Computed values

| Compound | Symmetry | Case | measured | Theory | Calculated E_g [eV] |
|---|---|---|---|---|---|
| ZnTe (zinc telluride) | P6₃mc, No. 186 | initially P63mc, polymorph 1 | ZnTe (F-43m): band gap = 2.39 eV (2 K) | PBE0@PBE | 2.81 |
| CHF₃ | P6₃, No. 173 | pressurized to 8 GPa | - | HSE06+D3 | 12.57 |
| Cu₃MgSc₂ | P3̄m1, No. 164 | - | - | r2SCAN | 0.00 |
| IrNi₈S₈ | Fm3̄m, No. 225 | - | - | HSE06 | 0.00 |
| Cl₆LiMn₂Na | R3, No. 146 | - | - | HSE06 | 5.14 |
| CoSbS (cobalt sulfoantimonide) | P2₁/c, No. 14 | - | CoSbS (Pbca): band gap = 0.62 eV (single crystal, 10 K, absorption edge in optical conductivity) | LAK | 0.20 |
| S₄SnTl₄ | P2₁/c, No. 14 | - | band gap = 1.31 eV | HSE06 | 2.14 |
| Ba2GaO3Br | P4/nmm | - | - | LDA | 1.49 |
| Nb2CSb2 | R-3m | - | - | r2SCAN+rVV10 | 0.00 |
| NiVTe2 | Cmce | - | - | HSE06 | 0.27 |
| Ge₇Se₆Te | C2/m, No. 12 | - | - | HSE06 | 0.26 |
| AuNiSe₂ | P6₃/mmc, No. 194 | - | - | r2SCAN | 0.00 |